compound & method & cell volume [Å³] \\
\hline
Hg3S2Cl2 (cubic, I213, 28 atoms per cell) & experiment & 714 \\
LuAl2 (Fd-3m, 24 atoms per cell, powder XRD) & experiment & 464 \\
Ca2Si3Ag (Fmmm, Z = 8, diffraction) & experiment & 1040 \\
Ti4Cu2O (Fd-3m, 112 atoms per cell, X-ray and neutron powder diffraction) & experiment & 1500 \\
FeS2 (Pa-3, 12 atoms per cell, diffraction) & experiment & 159 \\
TlBr (Pm-3m, Z = 1, diffraction) & experiment & 63 \\
U3Bi4Ni3 (cubic Y3Sb4Au3-type, I-43d, Z = 4, single crystal, diffraction) & experiment & 879 \\
RuSr2EuCu2O8 (Ru-1212, P4/mmm, Z = 1) & experiment & 170 \\
H13C6NO4 (P2/c, Z = 2, 298 K, diffraction) & experiment & 468 \\
TcBr3 (Pmmn, Z = 4, single crystal, single-crystal X-ray diffraction) & experiment & 422 \\
LaOFeAs (tetragonal, P4/nmm, 8 atoms per cell, 175 K) & experiment & 142 \\
UGa5Os (HoGa5Co type, P4/mmm, Z = 1) & experiment & 127 \\
HgSe (cubic, F-43m, 8 atoms per cell) & experiment & 225 \\
Ba2MgC6N6O6 (R-3, hexagonal axes, Z = 3, 153 K, diffraction) & experiment & 716 \\
SbAsF8 (P21/m, 20 atoms per cell, diffraction) & experiment & 310 \\
TiCdO3 (Pnma, 20 atoms per cell, 295 K, neutron powder diffraction) & experiment & 219 \\
BN (hexagonal (h-BN), P63/mmc, 4 atoms per cell) & experiment & 36 \\
Ni2GeO4 (Fd-3m, Z = 8, 8 K, synchrotron powder XRD) & experiment & 554 \\
LaMnO3 (R-3c, hexagonal axes, Z = 6, diffraction) & experiment & 354 \\
Ag2MoO4 (Fd-3m, Z = 8, diffraction) & experiment & 794 \\
Mg2Ga3Ni (Cmcm, 24 atoms per cell, single crystal, single-crystal X-ray diffraction) & experiment & 401 \\
C10H23NOZn (P-1, 72 atoms per cell, 100 K, diffraction) & experiment & 616 \\
Eu3Ga8 (Immm, 22 atoms per cell, diffraction) & experiment & 498 \\
H8C3N2O (P21212, 28 atoms per cell, 100 K, diffraction) & experiment & 244 \\
BeCu (Pm-3m, Z = 1, diffraction) & experiment & 20 \\
LiLa3GeS7 (hexagonal, P63, 24 atoms per cell) & experiment & 539 \\
CoAl2O4 (spinel, Fd-3m, 56 atoms per cell, polycrystal) & experiment & 532 \\
NdCoO3 (cubic, Pm-3m, Z = 1) & experiment & 54 \\
CsTbZnSe3 (Cmcm, 24 atoms per cell, 153 K, diffraction) & experiment & 718 \\
FeS2 (Pnnm, 6 atoms per cell, diffraction) & experiment & 81 \\
H4C3O (C2/m, Z = 8, 190 K, diffraction) & experiment & 528 \\
ZnS (wurtzite 2H, P63mc, Z = 2) & experiment & 79 \\